1. Ga16Sn7ReO32 (Cm): r2SCAN meta-GGA average volume per atom 14.8 Å3/atom
2. YZr2 (R-3m): r2SCAN meta-GGA average volume per atom 26.2 Å3/atom
3. Eu(OH)Br (C2/m): r2SCAN meta-GGA average volume per atom 20.1 Å3/atom
4. Hf4Ag3AuCu16 (P-43m): r2SCAN meta-GGA average volume per atom 13.7 Å3/atom
5. Sc4SiSe2 (Cmcm): r2SCAN meta-GGA average volume per atom 21.1 Å3/atom
6. yellow thallous iodide: r²SCAN+rVV10 average volume per atom 38.2 Å3/atom [expt.: volume = 38.86 Å³/atom (diffraction)]
7. Se2S (P2_1): rev-vdW-DF2 average volume per atom 25.7 Å3/atom
8. ordered Mo0.5W0.5Al5 (P321), 2 + 2 superlattice: HSE06 hybrid DFT average volume per atom 15.2 Å3/atom
9. niobium indium carbide MAX phase (P6_3/mmc): HSE06 hybrid DFT average volume per atom 15.6 Å3/atom
10. C7H5FN2S (P2_1/c): r²SCAN+rVV10 average volume per atom 10.3 Å3/atom
11. PtSc7Cl12 (R-3): r2SCAN meta-GGA average volume per atom 23.9 Å3/atom
12. antifluorite dimagnesium stannide: RPBE average volume per atom 27.2 Å3/atom [expt.: volume = 25.73 Å³/atom (diffraction)]
13. MgTeO3 (magnesium tellurite) (Pnma): r2SCAN meta-GGA average volume per atom 13.7 Å3/atom
14. Hf2CoIn (C2/m): r²SCAN+rVV10 average volume per atom 19.0 Å3/atom
15. Pd4ZnAl3 (R3): r2SCAN meta-GGA average volume per atom 14.4 Å3/atom
16. MnPtCu2 (I4/mmm), +4.5% uniaxial strain along [110]: GGA-PBEsol average volume per atom 13.0 Å3/atom
17. PtRh3O7 (P-1): r2SCAN meta-GGA average volume per atom 10.7 Å3/atom
18. Ca3BeN2O (P4/mmm): TM average volume per atom 14.3 Å3/atom
19. K2SnF6 (potassium hexafluorostannate(IV)) (P4_2/mnm): r2SCAN meta-GGA average volume per atom 19.0 Å3/atom
20. Ti2V4As3N3 (C2/c): r2SCAN meta-GGA average volume per atom 12.2 Å3/atom
21. NbW3Mo (Fmm2), +1% uniaxial strain along [010]: GGA-PBEsol average volume per atom 16.0 Å3/atom
22. YSiGe (P2/c), 2 + 2 superlattice: r2SCAN meta-GGA average volume per atom 20.4 Å3/atom
23. RbPbBr3 (rubidium lead tribromide) (R-3c): GGA-PBEsol average volume per atom 38.2 Å3/atom
24. La2CoGeO6 (R-3): r²SCAN+U average volume per atom 11.9 Å3/atom